DFT results

Within DFT (PBE), Ni3Y2S2 [R-3m, #166] is found to have a volume of 17.1 Å³/atom. Within PET-OMAD-S (machine-learned potential), rock-salt NaI is found to have a volume of 32.9 Å³/atom. As measured, it has a volume of 33.90 Å³/atom (diffraction). kesterite Cu2ZnSnSe4 was studied in r2SCAN+rVV10, where its volume equals 22.8 Å³/atom. Experiment gives Cu2ZnSnSe4 (I-42m) a volume of 22.93 Å³/atom (diffraction). SrPdHfTe3 [Cmcm, #63] was studied in r2SCAN+rVV10, where its volume equals 26.9 Å³/atom. KCaH3 [Pm-3m] was studied in DFT (r2SCAN), where its volume equals 17.7 Å³/atom. Within hybrid DFT (HSE06), tetragonal ZrOS is found to have a volume of 13.6 Å³/atom. Measurements on ZrOS (P213) find a volume of 15.40 Å³/atom (diffraction). Within PET-OMat-S (machine-learned potential), B2 ScAg [Pm-3m, #221] is found to have a volume of 20.3 Å³/atom. In the lab, it shows a volume of 19.86 Å³/atom (diffraction). PtSbSe [P212121, #19] was studied in DFT (r2SCAN), where its volume equals 22.5 Å³/atom. Within DFT (r2SCAN), KLiSe [P4/nmm, #129] is found to have a volume of 24.4 Å³/atom. When it is measured, the volume is 24.62 Å³/atom (diffraction). CuSe2 [Pa-3, #205] was studied in DFT (r2SCAN), where its volume equals 19.2 Å³/atom. In experiments on CuSe2 (Pnnm), the volume is 19.43 Å³/atom (diffraction). NaMnF3 [Pnma, #62] was studied in DFT (r2SCAN), where its volume equals 12.6 Å³/atom. As measured, it has a volume of 12.76 Å³/atom (diffraction). Within r2SCAN+rVV10, NbTeBr3 [P2/c, #13] is found to have a volume of 29.8 Å³/atom. Within DFT (r2SCAN), MgTa2O3N2 [Cmcm] is found to have a volume of 12.5 Å³/atom. AsOBr [P21/c] was studied in r2SCAN+D4, where its volume equals 24.2 Å³/atom. fcc Rb was studied in rev-vdW-DF2, where its volume equals 85.9 Å³/atom. Experimentally, Rb (Im-3m) has a volume of 88.14 Å³/atom (77 K, diffraction). BAlPSb [P3m1] was studied in PET-OMAD-S (machine-learned potential), where its volume equals 19.2 Å³/atom.